HSE06 run on Ba2 Cr1 Mn1 O6 in C2/m, no. 12 finished: computed direct band gap = 2.49 eV
r²SCAN+rVV10 run on C28H16Cu2F8N2O10 in P-1, no. 2 finished: shear modulus μ = 9.6 GPa, Young modulus = 25.3 GPa, transverse contraction ratio = 0.32, ρ_calc = 2.08 g cm⁻³, bulk modulus (K) = 19.4 GPa, elastic anisotropy (universal index) = 3.9
r2SCAN run on La2 Pt1 Si3 in P6/mmm, no. 191 (remark: metallic, and in good metals electrons carry most of the heat) finished: Pugh's ductility index (B/G) = 1.54, longitudinal speed of sound = 5.23 km s⁻¹, S-wave velocity VS = 3.08 km s⁻¹, average speed of sound = 3.42 km s⁻¹, Debye temperature (ΘD) = 363 K, theoretical minimum κL = 0.81 W/m-K; vs expt.: LaPt0.5Si1.5 (alloy, hexagonal AlB2-type, P6/mmm): Debye temperature 353 K (calorimetric, specific heat)
r2SCAN run on Al1 Cr1 Ni2 in P4_2/mmc, no. 131 finished: net spin moment = 1.11 Bohr magnetons per atom
HSE06 run on As2 Ca1 Cu1 O7 in P2_1/c, no. 14 finished: optical permittivity ε_opt = 3.15, refractive index = 1.78, refractive index anisotropy (Δn) = 0.076, normal-incidence reflectivity from ε∞ = 0.078, electronic polarizability αe = 14.1 Å³ per formula unit
HSE06 run on HfTi3O8 in P-1, O vacancy, site 2i at 0.42 0.63 0.65 (remark: further charges may be stable) finished: (1+/2+) CTL above the VBM = 3.33 eV, (1+/2+) CTL below the CBM = 0.73 eV
r2SCAN run on Cu5 In2 Zn1 in P4/mmm, no. 123 finished: Cu 3d orbital occupancy per atom = 9.8, centre of gravity of the occupied Cu 3d states with respect to the Fermi energy = -3.41 eV, Zn 3d orbital occupancy per atom = 10, centre of gravity of the occupied Zn 3d states with respect to the Fermi energy = -7.90 eV, In 5s orbital occupancy per atom = 1.3, centre of gravity of the occupied In 5s states with respect to the Fermi energy = -6.74 eV
r²SCAN+U run on Cu1 Ir1 Mg2 O6 in P2_1/c, no. 14 finished: ρ_calc = 6.41 g cm⁻³, E_hull (compound itself excluded from the hull) = 47 meV per atom
r²SCAN+SOC run on F6 Li1 Na1 Pt1 in P-31c, no. 163 finished: energy separation of the spin-split valence bands = 0.00 meV, α (VB spin splitting) = 0.00 eV Å, conduction-band spin splitting Δc = 0.00 meV, conduction-band spin-splitting constant α = 0.00 eV Å
r2SCAN run on As1 H2 Li1 O4 in Pna2_1, no. 33 finished: electric field gradient Vzz at Li = -0.079 ×10²¹ V/m², quadrupole asymmetry parameter for lithium = 0.13, magnitude of CQ(Li) = 0.076 MHz, highest NQR transition frequency for Li = 0.038 MHz, electric field gradient Vzz at As = -8.94 ×10²¹ V/m², quadrupole asymmetry parameter for arsenic = 0.63
r²SCAN+rVV10 run on ZnGaAsTe in Pmn21 finished: shear modulus μ = 34 GPa, Young modulus = 87 GPa
PBEsol run on Ge2 Ni1 Pt1 Si2 in R-3m, no. 166, +1.2% uniaxial strain parallel to [0001] (remark: without LO-TO splitting) finished: ω_max(Γ) = 295 cm^-1